Calculated properties

At the r2SCAN+rVV10 level, Pd3VTe4 (P-43m) shows a net magnetic moment of 0.2 μB per atom. According to r2SCAN+D3(BJ), CaAg2SiSe4 (I222) has a theoretical band gap of 0.4 eV. At the r2SCAN+SOC level, YPtP (P-6m2) shows a theoretical band gap of 0.0 eV. At the r2SCAN+rVV10 with HSE06 band edges level, monolayer PtSTe stacked on monolayer HfNBr shows an electron barrier from the lower sheet into the upper of 0.333 eV. Measurements on HfCl4 (P2/c) find a volume of 27.35 Å³/atom (diffraction). At the r2SCAN+rVV10 level, hafnium tetrachloride (P2/c) shows a volume of 27 Å³ per atom. At the DFT (LDA) level, Mg2Fe3Al (R-3m) shows a net magnetic moment of 0.7 μB per atom. According to r2SCAN+rVV10, GaPSe4 (I-4) has an energy above hull of 0.0 meV/atom, a cohesive energy of 3.25 eV/atom and a density of 4.48 g/cm³. According to DFT-r2SCAN, LaPtGe3 (P2/m) has a states at the Fermi level per eV per atom of its element (La 5d) of 0.45, a states at the Fermi level per eV per atom of its element (La 4f) of 0.074, a states at the Fermi level per eV per atom of its element (Pt 5d) of 0.18, a states at the Fermi level per eV per atom of its element (Ge 4s) of 0.033 and a states at the Fermi level per eV per atom of its element (Ge 4p) of 0.20. At the DFT-r2SCAN level, melt-quenched amorphous Ti37Zr27B20Si16 (remark: a learned potential made the glass) shows a harmonic heat capacity (500 K) of 0.478 J/(g K) and a harmonic heat capacity (600 K) of 0.487 J/(g K). According to r2SCAN+rVV10, wurtzite cadmium selenide (P6_3mc) has a specific heat at 300 K of 0.252 J/(g K). According to DFT-HSE06, Eu_Na in Na2PbI4 (Cmmm) has a transition level above valence band (+1/-1) of 2.99 eV, a transition level below conduction band (+1/-1) of 0.58 eV, a transition level above valence band (-1/-2) of 3.34 eV and a transition level below conduction band (-1/-2) of 0.22 eV. At the DFT-HSE06 level, CaBiSe2F (P4/nmm) shows a theoretical band gap of 1.0 eV. At the r2SCAN+SOC level, Hf3Ni3As4 (I-43d) shows a r2SCAN gap with the coupling of 0.99 eV. According to DFT-r2SCAN, KBOC (R3m) (at 300 kelvin) has a cubic forces at classical thermal displacements percent of harmonic of 12, a four phonon percent of heat carrying phonons scattering of 23 and a tunnelling percent of conductivity of 19. At the r2SCAN+rVV10 and r2SCAN level, chalcopyrite ZnSiSb2 shows a strongest Raman line of 90 cm-1, a strongest Raman line percent of area of 26, a strongest Raman line efficiency of 6800 ×10⁻⁹ per cm per sr, a total Raman efficiency of 26000 ×10⁻⁹ per cm per sr and a mean electronic permittivity of 14.19. At the DFT-r2SCAN level, Y6Ge2AsS3 (C2/m) shows a unscreened plasma energy of free electrons of 3.31 eV, a least unscreened plasma energy over polarisations of 3.21 eV, a lowest plasmon of 16.41 eV, a sunlight absorbed by an opaque piece of 63 %, a daylight through a 10 nm film of 46 % and a width of hyperbolic range of 0.00 eV. According to r2SCAN with HSE06 band edges, N_O in SrY2Si3O10 (P-1) (most favourable growth environment for this defect, position 2i, (x, y, z) = (0.24, 0.89, 0.49)) has a formation energy with Fermi level at valence band top (charge 0) of 2.14 eV and a formation energy with Fermi level at valence band top (charge -1) of 4.83 eV. At the DFT-PBEsol level, AuRhGeS4 (Imma) (under biaxial strain of -0.75% in the (100) plane) shows a volume of 18 Å³ per atom. At the DFT-r2SCAN level, BaNi2Ir (R-3m) shows an elastic constant (C11) of 247 GPa, an elastic constant (C12) of 105 GPa, an elastic constant (C13) of 19.8 GPa, an elastic constant (C33) of 137 GPa, an elastic constant (C44) of 8.7 GPa and an elastic constant (C14) of 1.9 GPa. At the r2SCAN+U level, PbCd2CoF8 (P2/m) shows an electron mass (along a) of 0.71 m_e, an electron mass (normal to the ab plane) of 1.3 m_e and an electron mass (along b) of 2.1 m_e. According to r2SCAN+rVV10 with HSE06 band edges, Ti_Al in copper(I) tetrabromoaluminate (P-42c) has a unpaired electrons (charge +1) of 0.00, a unpaired electrons (charge 0) of 1 and a unpaired electrons (charge -1) of 2. At the r2SCAN+rVV10 level, Sr2SiTe2Se2 (P2_1/m) shows an elastic constant (C46) of -2.1 GPa. According to DFT-r2SCAN, a (11-20) slab of Ag2Cu5 (R-3m) (film thickness 6.7 Å) has a mean distance to the nearest neighbour of 2.481 Å, a distance between the film's outermost nuclei of 5.895 Å and a shortest distance between two atoms of 2.380 Å. At the DFT-PBEsol level, SnHf2SiO8 (Cmmm) shows a transverse speed of sound in a polycrystal of 3.810 km/s and an elastic Debye temperature of 565.5 K.